DFT results

* IrK2Rb2O4 (C2/m): r2SCAN meta-GGA Ir-projected spin moment magnitude from a calculation with spin-orbit coupling 1.12 Bohr magnetons, O-projected spin moment magnitude from a calculation with spin-orbit coupling 0.27 Bohr magnetons
* GaZnMg2 (Amm2): r2SCAN meta-GGA absorption cross section per unit volume of a small sphere in water from 400 to 700 nm 7.3 μm²/μm³, absorption cross section per unit volume of a small sphere in water from 700 to 1350 nm 2.9 μm²/μm³
* Ca3NTe (Pm-3m): r2SCAN meta-GGA unscreened plasma frequency 3.59 eV, square root of the mean-square Fermi velocity 6.03 ×10⁵ m/s, interconnect figure of merit ρλ 23.4 ×10⁻¹⁶ Ω m², spin polarization of the current 14 %
* 10H-silicon carbide (P3m1), +0.5% equibiaxial strain in (10-10): DFT (PBEsol) (remark: without LO-TO splitting) highest optical phonon frequency at Γ 932 cm⁻¹; vs expt.: unstrained SiC (3-layer polytype, F-43m): highest zone-centre phonon = 795 cm⁻¹ (Raman)
* InAl4Sb5 (Imm2), Pm on In's site: HSE06 hybrid DFT (remark: 4f levels left out) (0/-) charge transition level above the VBM 1.58 eV, (0/-) charge transition level below the CBM 0.03 eV
* NiTaHfSi2 (C2/m): r2SCAN meta-GGA PDOS(EF) of hafnium 5d orbitals per eV per atom of Hf 0.68, PDOS(EF) of tantalum 5d orbitals per eV per atom of Ta 0.73, PDOS(EF) of nickel 3d orbitals per eV per atom of Ni 0.42, PDOS(EF) of silicon 3p orbitals per eV per atom of Si 0.11
* In3Sc10Sb3 (P-62m): r2SCAN meta-GGA volume per atom 23.3 Å^3/atom
* FeC4O4·2H2O (R-3): r2SCAN+U+rVV10 iron 3d occupation number per atom 6.1, Fe 3d-band center vs. VBM (occupied states) -3.59 eV, hydrogen 1s occupation number per atom 0.4, H 1s-band center vs. VBM (occupied states) -9.17 eV, carbon 2p occupation number per atom 2.2, C 2p-band center vs. VBM (occupied states) -7.11 eV
* ZrCu2STe2 (P-1), point defect V_Te (q = 0) (4-fold site), supercell size: 24 atoms, reference: pure elements: r2SCAN+D3(BJ) (remark: doubtful: it includes the strain energy of another functional's geometry) energy of formation 3.67 eV
* Ga5O7(OH) (P63mc), at 300 K: r2SCAN meta-GGA percentage ratio of third-order to harmonic forces under classical thermal sampling 15, percent of heat-carrying phonon scattering due to four-phonon processes 11, 100 × κC/(κP + κC) 9
* Ni8SbP2 (C2/m): r2SCAN meta-GGA electric field gradient Vzz at Sb 11.7 ×10²¹ V/m², electric field gradient asymmetry η at the antimony nucleus 0.27, absolute value of eQV_zz/h at the antimony nucleus 154 MHz, highest ν_NQR(Sb) 45.4 MHz, electric field gradient Vzz at P -1.65 ×10²¹ V/m², electric field gradient asymmetry η at the phosphorus nucleus 0.55
* Zn3(BO3)2 (zinc orthoborate) (P-1), point defect V_O (q = 0), in the oxygen-rich limit: HSE06 hybrid DFT energy of formation 5.11 eV
* Nd3RuO7 (Amm2): r2SCAN meta-GGA splitting between the top valence band and the next same-spin band 0.00 eV
* CeI2F (P63/mmc): r2SCAN+rVV10 distance to the convex hull 0.0 meV per atom, E_coh 4.65 eV/atom, density 5.62 g/cm³, formation energy with SOC -2.602 eV/atom
* Bi2Ca2O5 (P-1): r2SCAN meta-GGA distance to the convex hull 7 meV per atom, E_coh 4.71 eV/atom, density 6.43 g/cm³, formation energy with SOC -2.083 eV/atom; vs expt.: density = 6.468 g/cm³ (from XRD lattice parameters)
* Bi6La3SbAs2 (C2/m): DFT (PBEsol) wavenumber of the lowest-lying optical phonon at the Brillouin zone centre (negative if imaginary) 25.86 cm⁻¹
* manganese metasilicate clinopyroxene: r2SCAN+U mean linear expansion coefficient α at 1000 K 10.6 ×10⁻⁶ K⁻¹
* Au7Ag4Pd (P-1): r2SCAN meta-GGA Fermi-level density of states g(EF) in the presence of SOC 0.26 per eV per atom
* Tm4O7BCl (P21/c), point defect F_O, Wyckoff 4e, fractional coordinates (0.08, 0.62, 0.59), defect formation energy minimized over allowed chemical potentials: r2SCAN with HSE06 band edges formation energy for EF in the middle of the band gap -0.20 eV
* CsLiMgO2 (C2/m): r2SCAN meta-GGA wavenumber of the lowest-lying optical phonon at the Brillouin zone centre (negative if imaginary) 37.12 cm⁻¹
* ZnCdTe2 (Cm): HSE06 hybrid DFT ε_inf 7.09, refr. index 2.66, Δn 0.032, normal-incidence reflectance below the band gap 0.206, electronic polarizability 20.0 Å³ per formula unit
* Na3Y2BiSe6 (C2/m): r2SCAN shifted to the HSE06 gap + spin-orbit coupling direct-transition absorption onset at α = 1 × 10⁴ cm⁻¹ 2.76 eV, theoretical absorption onset relative to the band gap 0.08 eV, direct-transition absorption onset at α = 10 × 10⁴ cm⁻¹ 2.77 eV, absorption coefficient at 589 nm from direct transitions 0.00 per μm, ideal solar cell efficiency η (thickness L = 0.5 μm, direct absorption) 7.5 %
* type-V clathrate silicon: r2SCAN meta-GGA energy separation between the two highest valence bands 0.00 eV
* AgPd8Ge2 (Immm): r2SCAN meta-GGA CIELAB lightness 83, CIELAB a* (+ red, − green) 2, CIELAB b* 5, chroma (C*ab) 5
* CsKPdBr4 (Pmmm): r2SCAN+rVV10 enthalpy of formation -1.34 eV/atom
* BaS8 (C2/c): r2SCAN meta-GGA density 2.47 g/cm³, energy relative to competing phases 49 meV per atom, E_coh 3.37 eV/atom
* Rb2Te3 (Pnma), temperature: 600, bands: hse06, carriers: electrons, doping: 19: AMSET without the carriers' screening of phonons (r2SCAN's bands fitted to HSE06's, with spin-orbit coupling) AMSET thermopower at n = 10¹⁹ cm⁻³ and T = 600 K -442 uV/K, peak n-type thermoelectric power factor S²σ at 600 K from AMSET 10.0 μW/(cm K²), AMSET power factor at 600 K and optimal electron doping along the most favourable axis 25.3 μW/(cm K²), best-to-worst-axis S²σ ratio at 600 K from AMSET, at the electron concentration that maximizes the best-axis S²σ 410.3, peak n-type ZT at 600 K with an assumed lattice thermal conductivity 0.46
* Al5S8 (F-43m): r2SCAN+rVV10 largest atomic magnetic moment 0.15 Bohr magnetons, net magnetization 0.05 T, magnitude of the spin polarization at the Fermi level 67 %, energy of the lowest non-ferromagnetic order relative to the ferromagnetic state 4 meV per magnetic atom
* Ga4HgAs4Se (R3m): r2SCAN+rVV10 and r2SCAN elastic constant C11 125 GPa, elastic constant C12 40.7 GPa, elastic constant C13 37.8 GPa, elastic constant C33 150 GPa, elastic constant C44 32.6 GPa, elastic constant C14 -11.2 GPa
* Sn3Zn4Sr2Ge (P-4m2): r2SCAN meta-GGA unscreened plasma frequency 4.84 eV, square root of the mean-square Fermi velocity 9.98 ×10⁵ m/s, interconnect figure of merit ρλ 22.7 ×10⁻¹⁶ Ω m², lowest Drude plasma frequency 1.81 eV, largest principal plasma frequency 5.78 eV, ρ × λ (best axis) 16.3 ×10⁻¹⁶ Ω m²
* Cs2NaTlF6 (Fm-3m): r2SCAN meta-GGA electron DOS effective mass 0.80 mₑ, effective density of states for electrons at T = 300 K 1.8e+19 per cm³, energy distance from the lowest conduction band to the next 4.43 eV, effective hole mass 15 mₑ, valence band DOS mass 30 mₑ, valence band effective density of states Nv at 300 K 4.1e+21 per cm³
* Ba6Bi3O (Cmc21), (010) surface, ending in 2 Ba over Ba and 2 Bi: r2SCAN+rVV10 shift of the outer Ba atoms toward the vacuum, relative to the slab midplane 0.09 Å